First-principles data

Formula & Space group & Case & Theory & Remark & Result & experimental value \\
\hline
CaF$_8$Na$_2$W & Pmmm, #47 & - & r2SCAN+U & - & volume 12.5 Å³/atom & - \\
Rh$_3$Ru$_4$ & P6$_3$/m, #176 & (0001)-oriented surface, 10.7 Å slab & DFT-PBEsol & - & surface energy 2.81 J/m2 & - \\
Nb (110)/AlGa$_3$N$_4$ (010) [wurtzite (11-20)] & - & - & r2SCAN+rVV10 with HSE06 band edges & this method failed a lab check: a barrier's change between two metals on one substrate & electron barrier 1.12 eV; hole barrier 2.61 eV & - \\
CoFNa$_2$O$_4$P & P6$_3$/m, #176 & - & r2SCAN+U & - & hole mass (in the ab plane) 38 m_e; hole mass (along c) 3.4 m_e & - \\
InSbTeZn & Pmn2$_1$, #31 & - & hybrid DFT (HSE06) & - & calculated band gap 1.04 eV & - \\
F$_6$InSc & Fm$\bar{3}$m, #225 & - & DFT (r2SCAN) & - & formation energy -3.53 eV/atom & - \\
GeNi$_2$PrSi & Cmcm, #63 & - & PET-OMat-S (machine-learned potential) & not the ground state & shear modulus (Hill average) 54.88 GPa; Young's modulus (Hill average) 142.4 GPa; Poisson's ratio (Hill average) 0.298; longitudinal speed of sound in a polycrystal 5.142 km/s; transverse speed of sound in a polycrystal 2.760 km/s; elastic Debye temperature 360.0 K & - \\
orthorhombic RbPuRuO$_{6}$ & Imma, #74 & - & hybrid DFT (HSE06) & - & calculated least direct gap 1.62 eV & - \\
Mg$_6$MnO$_8$ & Fm$\bar{3}$m, #225 & - & r2SCAN+U & - & bulk modulus 152 GPa & - \\
Au$_3$Ge$_2$Sb$_2$ & P$\bar{1}$, #2 & - & DFT (r2SCAN) & - & resistivity times mean free path along worst axis 15.4 ×10⁻¹⁶ Ω m² & - \\
SrPbCl4 & I41/amd & - & r2SCAN+rVV10 & - & mean Bader basin volume (Sr) 18.6 Å³; mean Bader basin volume (Pb) 23.4 Å³; mean Bader basin volume (Cl) 30.5 Å³ & - \\
HfN$_2$Nb & Pmm2, #25 & - & DFT (LDA) & doubtful: it includes the strain energy of another functional's geometry & formation energy -1.90 eV/atom & - \\
C$_7$Hf$_3$Si$_4$ & R3m, #160 & - & SevenNet-0 (machine-learned potential) & - & volume 12.6 Å³/atom & - \\
P$_2$Pd$_2$Sr & I4/mmm, #139 & - & DFT (r2SCAN) & - & mean linear thermal expansion at 300 K 18.6 ppm/K; fully quasi harmonic thermal expansion at 300 K 22.0 ppm/K; electrons part of thermal expansion 0.1 ppm/K; mean Gruneisen parameter at 300 K 2.73; thermal pressure at 300 K 6.1 MPa/K; zero point swelling 0.60 % of volume & - \\
Zn$_2$SiO$_4$ (21$\bar{3}$1) covered by Al (111), fit 3 & - & - & r2SCAN+rVV10 & this method failed a lab check: work of separation & work of separation 1.63 J/m² & - \\
dihafnium nitride (Hf$_2$N) & R$\bar{3}$m, #166 & - & SevenNet-0 (machine-learned potential) & - & formation energy -1.35 eV/atom & - \\
AgAuAl2Te4 & I-42m & - & r2SCAN+rVV10 & - & mean Bader basin volume (Ag) 24.4 Å³; mean Bader basin volume (Au) 28.9 Å³; mean Bader basin volume (Al) 9.0 Å³; mean Bader basin volume (Te) 42.0 Å³ & - \\
MgO$_4$SnZn & Imma, #74 & - & DFT (r2SCAN) & - & nearest neighbours (Zn–O) 1.98 Å; nearest neighbours (Sn–O) 2.03 Å; nearest neighbours (Mg–O) 2.08 Å & - \\
L10 CoPt & P4/mmm & -2.25% biaxial strain in the (001) plane & WC & - & density of states within about 0.2 eV of the Fermi level 0.987 states/eV per atom; mean Fermi velocity 4.175 10⁵ m/s; spin polarisation near the Fermi level -58.78 %; largest spin moment on one atom 1.786 μB & CoPt (P4/mmm): ordered moment 1.7 μB (for Co, on a powder) \\
dicalcium plumbide (Ca$_2$Pb) & Pnma, #62 & (1 0 0)-oriented surface, 14.7 Å slab & DFT (LDA) & - & surface ionization energy 2.82 eV & - \\
AuPt$_3$ & R$\bar{3}$m, #166 & - & DFT (r2SCAN) & - & unscreened plasma energy of free electrons 6.90 eV; least unscreened plasma energy over polarisations 5.70 eV; plasmonic quality −ε1/ε2 at 633 nm 0.88; sunlight absorbed by an opaque piece 23 %; daylight through a 10 nm film 20 %; width of hyperbolic range 0.00 eV & - \\
C$_7$H$_7$MgNO$_6$ & C2/c, #15 & - & r2SCAN+rVV10 & - & elastic constant (C11) 145 GPa; elastic constant (C12) 32.5 GPa; elastic constant (C13) 8.5 GPa; elastic constant (C22) 116 GPa; elastic constant (C23) 17.0 GPa; elastic constant (C33) 25.4 GPa & - \\
Cd$_7$S$_4$Te$_3$ & R3m, #160 & - & PET-OMat-S (machine-learned potential) & - & lowest optical phonon at the zone centre (negative if imaginary) 18.17 cm⁻¹; mean lattice thermal conductivity at 300 K 2.558 W/(m K); lattice thermal conductivity across the c axis at 300 K 2.699 W/(m K); lattice thermal conductivity along the c axis at 300 K 2.276 W/(m K); mean lattice thermal conductivity at 300 K with a single isotope of each element 2.588 W/(m K) & - \\
Bi$_4$Cd$_3$Cu$_4$Ge & P$\bar{4}$3m, #215 & - & DFT (r2SCAN) & - & formation energy 0.12 eV/atom & - \\
B3 beryllium sulphide & - & - & HSE06+D3 & - & magnetic moment 0.00 μB/atom & - \\
HgSe$_2$Zn & Pna2$_1$, #33 & Hg$_{\mathrm{i}}$, at the allowed chemical potentials that minimize its formation energy & r2SCAN+rVV10 with HSE06 band edges & further charges may be stable & formation energy with Fermi level at valence band top (charge +2) 0.43 eV; formation energy with Fermi level at valence band top (charge +1) 1.21 eV; formation energy with Fermi level at valence band top (charge 0) 2.11 eV & - \\
Heusler AlHfPd$_2$ & - & - & hybrid DFT (HSE06) & - & formation energy -0.94 eV/atom & - \\
titanium(II) sulfide (TiS) & P$\bar{6}$m2, #187 & - & rVV10 & - & lowest optical phonon at the zone centre (negative if imaginary) 311.4 cm⁻¹ & - \\
CoNi4Ir2 & C2/m & - & DFT (r2SCAN) & - & nearest neighbours (Ni–Ni) 2.46 Å; nearest neighbours (Ni–Ir) 2.49 Å; nearest neighbours (Co–Ni) 2.55 Å & - \\
C$_{22}$H$_{32}$N$_2$NiO$_{10}$ & P1, #1 & - & r2SCAN+rVV10 & - & elastic constant (C45) 1.7 GPa; elastic constant (C46) -1.5 GPa; elastic constant (C56) 0.7 GPa & - \\
CsAlP2Se2S5 & C2 & - & r2SCAN+rVV10 & - & distance to the next valence band 0.13 eV & - \\
Al$_8$HfZr$_3$ & P3m1, #156 & - & DFT (r2SCAN) & - & shear modulus 100 GPa; Young's modulus 236 GPa; Poisson ratio 0.18; density 5.30 g/cm³; hydrostatic bulk modulus 124 GPa; universal anisotropy index 0.02 & - \\